According to evGW0@r²SCAN, MgZn3Te4 in P-43m (+3% biaxial strain in the (110) plane) has a calculated Eg (direct) of 2.274 eV. Experimentally, unstrained MgZn3Te4 (alloy, F-43m) has a band gap of 2.4 eV (UV-vis-NIR transmittance). At the HSE06 level, Ca3In2O6 in I4/mmm, no. 139 shows a calculated Eg (direct) of 3.458 eV and a median photon energy hν for optical transitions of 9.475 eV. At the MS2 level, strontium telluride (SrTe) in Pm-3m, no. 221 (in the BaTe lattice) shows a calculated Eg (direct) of 0.916 eV. In the lab, unstrained SrTe (Fm-3m) shows a smallest direct gap of 3.6 eV (optical spectroscopy). According to HSE06, carbon disulfide (CS2) in P42/mnm, no. 136 (external pressure of 2 GPa) has a calculated Eg (direct) of 3.334 eV. At the LDA level, Tl2ZnF4 in I4/mmm (-1% biaxial strain in the (001) plane) shows a calculated Eg (direct) of 3.496 eV. According to evGW0@r²SCAN, MgN4Sc2Sn in I-42m, no. 121 has a calculated Eg (direct) of 3.884 eV. According to HSEsol, HgMg2Te5Zn2 in R3m, no. 160 has a calculated Eg (direct) of 1.371 eV. At the HSE06 level, AlCOSc in R-3m, no. 166 shows a calculated Eg (direct) of 2.444 eV. According to HSE06@PBE, HfO5W in Pm, no. 6 has a calculated Eg (direct) of 3.333 eV. According to LDA, ordered In0.5Al0.5Sb in R3m, no. 160 has a calculated Eg (direct) of 0.175 eV. According to r2SCAN, Ag3SO4F in P-43m (at 16 GPa) has a calculated Eg (direct) of 2.396 eV. According to revTPSS, InH3 in R-3c (at 10 GPa) has a calculated Eg (direct) of 0.520 eV.